Calculated properties

Formula & Symmetry & Case & measured & Theory & Remark & Result \\
\hline
Lu3AlN & Pm-3m & - & - & r2SCAN & - & r2SCAN plasma frequency 3.47 eV; electrical resistivity of a square nanowire 8 nm wide at 300 K (r2SCAN) 57.6 uOhm cm; phonon contribution to the resistivity at 77 K (Ziman formula, r2SCAN meta-GGA) 4.03 uOhm cm; r2SCAN phonon-limited TCR at 300 K 0.37 % per K; electron momentum relaxation time at 300 K (Drude model) 16.8 fs; ρ_max/ρ_min over crystal directions in r2SCAN 1 \\
CsBrF & I4/mmm & gap: HSE06, wavelength: 589, thickness: 500 & - & r2SCAN with independent particles and HSE06's gap & - & high-frequency dielectric constant ε_∞ in the independent-particle approximation 3.05 \\
strontium gallate & R-3m & - & - & HSE06 & - & theoretical minimum direct energy gap 3.65 eV; calculated density 5.15 g/cm^3; signed distance to the hull of all other phases (positive above) 205 meV per atom \\
2H-MoSeS & P63mc & - & - & r2SCAN & - & minimum vertical gap E_g,dir of the model's initial r²SCAN bands 1.62 eV \\
GaBAs2 & P-4m2 & -1.2% (001) biaxial strain & - & PBEsol & - & volume 17.5 Å3/atom \\
Hg2VF6 & Imma & - & - & r2SCAN+U & - & maximum magnetic moment on an individual atom 0.78 μ_B; saturation magnetization 0.00 T; energy by which FM order is favored over the best competing order -1 meV per magnetic atom \\
Zn4TeO3 & P-43m & - & - & PET-OMAD-S (machine-learned potential) & - & polycrystalline shear wave velocity 1.998 km s⁻¹; Debye temperature derived from elastic moduli 273.2 K \\
aluminum antimonide & F-43m & ε_biax = +4.5% in the (001) plane, all other strains zero & - & r2SCAN & - & E_strained − E_unstrained 42.83 meV per atom; direction-averaged in-plane stress σ_ip (positive for tension) 4.694 GPa \\
LiPtZn2 & Fm-3m & - & - & r2SCAN & - & bulk modulus B_0 119 GPa \\
surface with H3C–Si(NH)–Si–H dimers under +1.5% strain & - & - & - & PBE & - & destabilization energy from strain and crowding 1.18 eV per dimer \\
Pb2Bi2Se5 & P-3m1 & -2% (0001) biaxial strain & - & LDA (VWN) & - & theoretical minimum vertical band gap 0.369 eV \\
SrAu4Tl & F-43m & - & - & PBEsol with the coupling to phonons & - & Sommerfeld constant γ 20.92 mJ/(mol K²) \\
body-centered tetragonal indium & - & - & plasma energy = 10.9 eV (unrestricted Drude plus two-Lorentz fit) & PBEsol & - & electronic density of states near the Fermi level (within about 0.2 eV) 0.448 states/eV per atom; Fermi velocity averaged over the Fermi surface 15.11 10⁵ m/s; direction-averaged Drude plasma frequency 10.73 eV; free-carrier plasma energy in the ab plane 10.90 eV; Drude ħω_p (c-axis component) 10.37 eV; orientationally averaged ρλ figure of merit 6.942 10⁻¹⁶ Ω m² \\
sodium hydride & Fm-3m & - & a = 4.89 Å (rock salt), density = 1.36 g/cm³ (298 K) & PBEsol & - & lattice parameter a 4.791 angstrom; calculated density 1.449 g/cm^3; average nearest-neighbour interatomic distance 2.396 angstrom; mean H–neighbor distance (6 nearest neighbors) 2.396 angstrom \\
ScOI & Pmmn & - & - & r2SCAN+D4 & - & hole effective mass in the lightest direction 0.37 m0; vertical energy spacing from the valence band edge to the next band below 0.05 eV; mean in-plane effective mass of holes m_h* 0.61 m0 \\
Tl3OCl & R-3 & - & - & HSE06 & - & volume 29.1 Å3/atom \\
NbP & I41md & - & bulk modulus = 207 GPa (synchrotron XRD in a diamond anvil cell) & PBEsol & - & bulk modulus B_0 203 GPa \\
Sr3Fe2O6 & Imm2 & - & - & r2SCAN+U & the magnetic order is undecided & net magnetic moment μ 0.73 Bohr magnetons per atom \\
NbSi3C4 & P3m1 & - & - & MACE-MPA-0 (machine-learned potential) & - & Hill-averaged shear modulus G_H 94.48 GPa; E_VRH 243.2 GPa; C11 338.8 GPa; C12 124.9 GPa; C13 111.7 GPa; C33 337.3 GPa \\
Sn8S2Se5Te & Pm & - & - & PBE & - & m_h* (harmonic average over directions) 0.323 m0 \\
Ba3TlN & Pnma & - & - & r2SCAN & - & smallest unscreened plasma frequency for any polarisation direction 0.61 eV; largest plasma energy ħω_p along any direction 1.47 eV; root-mean-square band velocity at E_F 2.19 10⁵ m/s; resistivity scaling figure of merit ρ_0 × λ 120.2 10⁻¹⁶ Ω m²; ρλ along the best axis 68.8 10⁻¹⁶ Ω m²; highest ρλ among the transport axes 231.7 10⁻¹⁶ Ω m² \\
antifluorite Rb2Se & Fm-3m & - & volume = 42.97 Å³/atom (diffraction) & PET-OMat-S (machine-learned potential) & - & volume 44.7 Å3/atom \\
CaAl2SiO6 & C2 & - & CaAl2SiO6 (Ca-Al pyroxene, C2/c): formation enthalpy = -3298.2 kJ/mol (298 K) & r2SCAN & - & enthalpy of formation -3.29 eV per atom \\
Be2VO3F3 & C2 & - & - & r2SCAN & - & volume 12.5 Å3/atom \\